formula, symmetry, system, experiment, theory, result
YMgZr2, P4mm, -, -, r2SCAN, real dielectric function ε1(633 nm) -5.8; imaginary dielectric function ε2(633 nm) 20
ordered Hf0.5Ti0.5Cu, Pmmn, -, -, r2SCAN, net magnetization 0.27 T; spin polarization ratio at the Fermi level 20 %
RbZnBe3F9, P-6c2, at 300 K, -, r2SCAN, lattice thermal conductivity at a crystallite size of 100 nm 1.1 W m⁻¹ K⁻¹; volumetric heat capacity at constant volume 2.32 MJ/(m³ K)
BaGaSb, P3m1, -, -, r2SCAN+rVV10, in-plane electron effective mass m*ab 0.19 mₑ; electron effective mass along c 0.72 mₑ
Ca3Mg5, Cmmm, -, -, r2SCAN, bulk elastic modulus 28 GPa
HfMo2, Fd-3m, "(111) surface, ending in 3 Mo over Hf and, on the other side, ending in Hf over Mo", -, r2SCAN, mean E_surf 3.02 J/m2; average isotropic surface stress (positive = tensile) 2.2 N/m
zircon-type holmium phosphate, -, p-type conduction, -, HSE06, thermoelectric power at 300 K and a carrier density of 1e+18 cm⁻³ 673 uV/K; thermoelectric power at 300 K and a carrier density of 1e+19 cm⁻³ 476 uV/K; thermoelectric power at 300 K and a carrier density of 1e+20 cm⁻³ 283 uV/K; thermoelectric power at 300 K and a carrier density of 1e+21 cm⁻³ 140 uV/K
Y4CdPdAg2, P4/mmm, 1 + 1 superlattice, -, TM, DOS within ~0.4 eV of EF 0.766 states/eV per atom
SrPdAl3, Cmcm, -, -, r2SCAN, bare plasma frequency ωpl 3.96 eV; root-mean-square Fermi velocity 6.64 ×10⁵ m/s; ρ·λ 21.9 ×10⁻¹⁶ Ω m²; lowest plasma frequency ωp 3.70 eV; largest principal value of ωp 4.14 eV; ρ × λ (best axis) 20.4 ×10⁻¹⁶ Ω m²
TiNiSi-type MnCoSi, -, -, -, r2SCAN, elastic stiffness C11 219 GPa; elastic stiffness C12 95.9 GPa; elastic stiffness C13 127 GPa; elastic stiffness C22 267 GPa; elastic stiffness C23 146 GPa; elastic stiffness C33 328 GPa
TlIO4, I41/a, -, -, r2SCAN, Vzz(O) 18.7 ×10²¹ V/m²; asymmetry parameter of the electric field gradient at O 0.05; absolute value of eQV_zz/h at the oxygen nucleus 11.6 MHz; O NQR frequency ν_NQR (highest line) 3.48 MHz
PbTi2O6, Pbcn, "temperature: 300, grain: 20", -, HSE06, "lattice thermal cond. κ_latt ∥ c (T = 300 K, HSE06, Boltzmann eq.) 4.56 W m⁻¹ K⁻¹"
Pt2CuAl4, C2/m, -, -, r2SCAN, average distance from the Pt site to its 11 nearest neighbors 2.708 Å
Sr3Ta6Si4O26, P-62m, at 300 K, -, r2SCAN, lattice thermal conductivity κL of an individual 100 nm crystallite along the a axis 1.1 W m⁻¹ K⁻¹; intragrain lattice thermal conductivity along b for a grain size of 100 nm 1.1 W m⁻¹ K⁻¹; c-axis lattice thermal conductivity of a single 100 nm grain 2.1 W m⁻¹ K⁻¹
In2O3, C2/m, +3% biaxial strain in the (001) plane, unstrained In2O3 (R-3c): volume = 12.61 Å³/atom (diffraction), PBEsol, volume 12.7 Å³/atom
Ca2CrReO6, P21/c, -, -, r2SCAN+U, calculated VBM–CBM gap 0.00 eV
CaAuGaAl, C2/m, -, -, r2SCAN, elastic stiffness C11 134 GPa; elastic stiffness C12 52.1 GPa; elastic stiffness C13 32.0 GPa; elastic stiffness C22 150 GPa; elastic stiffness C23 67.7 GPa; elastic stiffness C33 119 GPa
cesium selenocyanate (CsSeCN), Pnma, -, -, r2SCAN+rVV10, hull distance 125 meV/atom; cohesive energy of the solid 4.47 eV atom⁻¹; ρ_calc 3.66 g/cc
CuAl5Se8, F-43m, at 300 K, -, r2SCAN, cutoff frequency for 50% of the phonon heat transport in 100 nm grains 59 cm^-1; cutoff frequency for 90% of the phonon heat transport in 100 nm grains 151 cm^-1
NaMgAt3, P6_3/mmc, at 3 GPa, -, HSE06, calculated VBM–CBM gap 2.10 eV
LiCa2Rh2, Immm, -, -, r2SCAN, shortest Rh–Rh bond length 2.56 Å; first-neighbor distance r(Li–Rh) 2.59 Å; first-neighbor distance r(Ca–Rh) 3.02 Å
Ag2ZnSiO4, Pc, +1% biaxial strain in the (010) plane, -, PBEsol, calculated smallest valence-to-conduction band gap at the same k-point 0.641 eV
NaGd(SeO4)2, P-1, -, -, r2SCAN, net magnetization 0.50 T
TiVO4, C2/m, -, -, PBEsol+U, position of the strongest infrared absorption band 471 cm^-1; maximum IR mode intensity 3005 km/mol; summed IR intensity ΣI_IR 11290 km/mol; largest ωLO among the polar modes 1010 cm^-1
Ti3AuAl2, P4/mmm, -, -, r2SCAN, volume 16.4 Å³/atom
InB4N4P, R3m, "As_P, 14.3% As", -, HSE06, DOS within ~0.4 eV of EF 0.107 states/eV per atom
FePt3Cu, C2/c, -, -, r2SCAN, heat of formation -0.23 eV atom⁻¹
Ag6SiF12, R-3, -, -, r2SCAN, modulus of rigidity (G) 6.5 GPa; modulus of elasticity 18.9 GPa; Poisson's ratio σ 0.45; ρ_calc 5.49 g/cc; bulk modulus 60.9 GPa; universal anisotropy index A^U 1.6
ZnTe, P63mc, "In on Zn's site, site 2b at 1/3 2/3 0.75, in the growth that favours it most", -, r2SCAN+rVV10 with HSE06 band edges, defect formation energy at mid-gap 0.55 eV
Nb6AlSn, Pm-3, -, -, PBEsol, ρ_calc 8.29 g/cc; E_compound − E_competing phases 23 meV/atom; density of states at the Fermi energy 1.58 per eV per atom
SrB4S7, Pmn2_1, -, -, r2SCAN, calculated VBM–CBM gap 3.22 eV
La4SiO8, Pnma, P on Si's site, -, DD-RSH-CAM, (+/−) level relative to the valence band maximum 5.62 eV; (+/−) level's depth below the conduction band minimum 1.44 eV